First-principles data

Compound; Space group; Case; Method; Remark; Result; experiment
Gd₃WO₆(BO₃); P6₃, hexagonal; T = 600 K; r2SCAN meta-GGA; -; "phonon thermal conductivity (κph) 1.6 W/m·K; lattice thermal conductivity κl in the absence of isotopic disorder 1.7 W/m·K; phonon thermal conductivity for a grain size of 100 nm 1.5 W/m·K; lattice contribution to the thermal diffusivity 0.54 mm²/s; constant-volume volumetric heat capacity ρc_v 3.05 MJ/(m³ K); heat-capacity-weighted anharmonic linewidth-to-frequency ratio in percent 5.6"; -
Nb3Ni2Si; Fd-3m; -; r2SCAN meta-GGA; -; "ε2^inter(0.5 eV) 113; ε2^inter(0.75 eV) 91; ε2^inter(1 eV) 61; ε2^inter(1.25 eV) 38; ε2^inter(1.5 eV) 28; ε2^inter(2 eV) 23"; -
Y₂Pd₃AgGa₄; P4̄m2, tetragonal; -; r2SCAN meta-GGA; -; "elastic tensor component C11 116 GPa; elastic tensor component C12 110 GPa; elastic tensor component C13 102 GPa; elastic tensor component C33 145 GPa; elastic tensor component C44 40.4 GPa; elastic tensor component C66 31.8 GPa"; -
amorphous Si₀.₅₆La₀.₃₆Al₀.₀₈OxNy (N/(N+O) = 0.15); -; -; r2SCAN+rVV10; a learned potential made the glass; "harmonic specific heat at 100 K 0.194 J/g·K; harmonic specific heat at 150 K 0.288 J/g·K; harmonic specific heat at 200 K 0.362 J/g·K; harmonic specific heat at 250 K 0.423 J/g·K; harmonic specific heat at 300 K 0.472 J/g·K; harmonic specific heat at 400 K 0.542 J/g·K"; -
orthorhombic CaTiO₃(001) contacted by tetragonal IrO₂(100); -; -; r2SCAN+rVV10 with HSE06 band edges; this method failed a lab check: a barrier's change between two metals on one substrate; "Schottky barrier Φn 1.11 eV; Schottky barrier Φp 2.82 eV"; -
ZnAl₃SnN₅; I4̄, tetragonal; -; r2SCAN meta-GGA; -; "density 4.81 g/cm³; energy relative to competing phases 62 meV/atom; cohesive energy per atom 4.90 eV per atom"; -
InGaZnO₄; P2/m, monoclinic; Ga_Zn–v_In complex, ordered arrangement of the alloy atoms; PBE0; Ga_Zn–v_In can rearrange into a lower defect; "binding energy Eb for Ga_Zn⁺¹ + v_In⁻² → (Ga_Zn–v_In)⁻¹ (positive = bound) 0.76 eV; binding energy Eb for Ga_Zn⁺¹ + v_In⁻³ → (Ga_Zn–v_In)⁻² (positive = bound) 0.96 eV"; -
CrMn2ZnN; P4/mmm; -; r2SCAN meta-GGA; -; "lightness (L*) 75; a* 0.00; yellowness (b*) 4; colour coordinate C* (CIELAB) 4"; -
WVS3Te; P3m1; P substituting for S (site 5 of 6), 1 in 18; rMS-RPBEl; -; "density of states within about 0.4 eV of the Fermi energy 0.272 states/eV per atom; spin polarisation in the vicinity of the Fermi level -16.04 %; total spin magnetic moment of the cell 2.796 μ_B; maximum atom-resolved spin moment 0.901 μ_B"; -
double perovskite Ca₂MgIrO₆; -; -; r2SCAN meta-GGA; -; "elastic tensor component C11 237 GPa; elastic tensor component C12 109 GPa; elastic tensor component C13 93.6 GPa; elastic tensor component C22 239 GPa; elastic tensor component C23 92.6 GPa; elastic tensor component C33 261 GPa"; -
Li₃Mn₄O₈; C2/m, monoclinic; -; r2SCAN+U; -; "hole effective mass along the b axis 2.3 mₑ; m* of holes at 16° from the normal to (100) 3.1 mₑ; hole mass 16° off the c-axis 8.9 mₑ"; -
HfCuZn; Immm, orthorhombic; -; r2SCAN meta-GGA; -; "lightness (L*) 81; a* -1; yellowness (b*) 10; colour coordinate C* (CIELAB) 10"; -
ScWN₃; R3c, rhombohedral; Mn_Sc center; r2SCAN with HSE06 band edges; -; "unpaired electron count at charge +5 1; unpaired electron count at charge +4 0.00; unpaired electron count at charge +1 3; unpaired electron count at charge -1 5"; -
Ca3AsN; Pnma; electrons; HSE06 + SOC; -; "thermopower S with 1e+18 carriers/cm³ at 600 K -541 μV/K; thermopower S with 1e+19 carriers/cm³ at 600 K -345 μV/K; thermopower S with 1e+20 carriers/cm³ at 600 K -165 μV/K; thermopower S with 1e+21 carriers/cm³ at 600 K -48 μV/K"; -
Zr₃Pd₁₂Hg; P4/mmm, tetragonal; Cᵢ center; r2SCAN meta-GGA; -; "binding energy for single-C insertion -2.08 eV; relaxation volume of one C interstitial 7.8 Å^3; M_tot(host cell + one C atom) − M_tot(host cell) 0.00 μ_B"; -
inverse spinel Mg₂SnO₄; Imma, orthorhombic; -; r2SCAN meta-GGA; -; incompressibility 147 GPa; -
hcp Ho; P6₃/mmc, hexagonal; (0001) face, outermost layer Ho, subsurface Ho; r2SCAN meta-GGA; 4f moments left out; local moment on the holmium atoms nearest the surface 0.17 μ_B; -
TaMoN; P4/nmm, tetragonal; pressurized to 1.5 GPa; PET-OMat-S (machine-learned potential); -; average volume per atom 12 Å3/atom; TaMoN (P4/nmm) at ambient pressure: volume 12.34 Å³/atom (diffraction)
Fe₂P₃Se; Pm, monoclinic; -; r2SCAN meta-GGA; -; computed bandgap 0.0 eV; -
Ba2Mg3In; R-3m; -; r2SCAN meta-GGA; -; average volume per atom 33 Å3/atom; -
Fr2KGa9; I-4m2; -; r2SCAN shifted to the HSE06 gap; -; "computed absorption onset energy minus bandgap 0.20 eV; direct-transition absorption onset at α = 10 × 10⁴ cm⁻¹ 0.93 eV; direct absorption coefficient at 589 nm 63 per μm; ideal solar conversion efficiency of a 0.5 micron thick PV cell without phonon-assisted absorption 13.6 %"; -
C₈H₂Ag₅N₅O₉; P1̄, triclinic; -; r2SCAN+rVV10; -; incompressibility 40 GPa; -
amorphous ZnSnO3; -; Mg on Zn's site, mean over sites, Fermi level at the valence band's top, against hcp Mg and hcp Zn; r2SCAN meta-GGA; "the same calculation in HSE06 failed its lab check; a learned potential made the glass"; "E_form for charge state +1 -2.56 eV; E_form for charge state 0 -2.61 eV"; -
Pt₃Cu₁₂Au; P4/mmm, tetragonal; -; r2SCAN meta-GGA; -; "reflectance at 450 nm 58 %; reflectance at 550 nm 63 %; reflectance at 633 nm 68 %; reflectance at 650 nm 68 %"; -